Experimental results

Q: What unit cell volume has been measured for CsCrF4 (P-62m, Z = 3, powder, 298 K, X-ray Rietveld)?
A: 308.3 Å³, or 17.13 Å³ per atom.

Task: give the experimental result for AuSO4 (Pbca, 48 atoms per cell, diffraction).
Answer: unit cell volume 706 Å³, or 14.71 Å³ per atom

Task: give the experimental result for Zr2Rh (I4/mcm, 12 atoms per cell).
Answer: unit cell volume 236.5 Å³, or 19.71 Å³ per atom

Q: What unit cell volume has been measured for Ge2Sb2Te5 (trigonal, P-3m1, 9 atoms per cell, single crystal)?
A: 267.2 Å³, or 29.69 Å³ per atom.

Q: What unit cell volume has been measured for Fe2As (Cu2Sb type, P4/nmm, Z = 2)?
A: 78.67 Å³, or 13.11 Å³ per atom.

Task: give the experimental result for SrPd5 (P6/mmm, 6 atoms per cell, diffraction).
Answer: unit cell volume 110.2 Å³, or 18.37 Å³ per atom

Task: give the experimental result for GaN (α, P63mc, Z = 2).
Answer: unit cell volume 45.66 Å³, or 11.41 Å³ per atom

Q: What unit cell volume has been measured for AlB2 (C32, P6/mmm, 3 atoms per cell)?
A: 25.5 Å³, or 8.50 Å³ per atom.

Task: give the experimental result for Cs2PoI6 (Fm-3m, 36 atoms per cell, diffraction).
Answer: unit cell volume 1639 Å³, or 45.52 Å³ per atom

Q: What unit cell volume has been measured for Ce2SiSeO4 (Pbcm, Z = 4, 153 K, diffraction)?
A: 498.8 Å³, or 15.59 Å³ per atom.

Q: What unit cell volume has been measured for Na2PdSe2O8 (P-1, Z = 1, 193 K, diffraction)?
A: 192 Å³, or 14.77 Å³ per atom.

Task: give the experimental result for MgNiSb (F-43m, Z = 4).
Answer: unit cell volume 220.3 Å³, or 18.36 Å³ per atom

Q: What unit cell volume has been measured for Cs2NaErBr6 (elpasolite (cubic K2NaAlF6 type), Fm-3m, Z = 4, powder X-ray diffraction)?
A: 1435 Å³, or 35.87 Å³ per atom.

Task: give the experimental result for Fe3P2O8 (P21/c, 26 atoms per cell, 60 K, diffraction).
Answer: unit cell volume 299.5 Å³, or 11.52 Å³ per atom

Q: What unit cell volume has been measured for CsPb2Br5 (layered tetragonal, I4/mcm, 32 atoms per cell, single crystal, 300 K, single-crystal XRD)?
A: 1095 Å³, or 34.21 Å³ per atom.

Task: give the experimental result for C2H3O2N2 (P-1, Z = 4, 120 K, diffraction).
Answer: unit cell volume 321.2 Å³, or 8.92 Å³ per atom